| composition | unit-cell volume [Å³], measured |
|---|---|
| EuZn2Sb2 (trigonal, P-3m1, 5 atoms per cell, single crystal, single-crystal X-ray diffraction) | 132.7 |
| GaSb (zincblende, F-43m, Z = 4, 298 K) | 226.5 |
| PbF2 (β, fluorite type (C1), Fm-3m, 12 atoms per cell, 520 K) | 210.3 |
| PdMg (B2, Pm-3m, 2 atoms per cell) | 31.86 |
| ErRh4B4 (I41/acd, Z = 8) | 818.7 |
| CuSnRh2 (Fm-3m, Z = 4, diffraction) | 232.2 |
| U3Sb4Ni3 (I-43d, 40 atoms per cell) | 828.7 |
| K3UF7 (I41/a, 88 atoms per cell, diffraction) | 1559 |
| Mg2Sr (C14, P63/mmc, 12 atoms per cell) | 376.8 |
| CrAgO2 (R-3m, hexagonal axes, Z = 3, diffraction) | 142.8 |
| Cs3Tb2Br9 (R-3c, hexagonal axes, 84 atoms per cell, diffraction) | 3028 |
| AuZr2 (C11b, I4/mmm, Z = 2) | 124.8 |
| SnSe (orthorhombic layered, Pnma, 8 atoms per cell) | 216.2 |
| AlPd (CsCl type, Pm-3m, 2 atoms per cell, high-temperature phase) | 27.98 |
| Zn2SiH2O5 (Imm2, 40 atoms per cell, 70 K, diffraction) | 458.3 |
| CoMnSn (Ni2In type, P63/mmc, Z = 2, 80 K, X-ray powder diffraction) | 83.52 |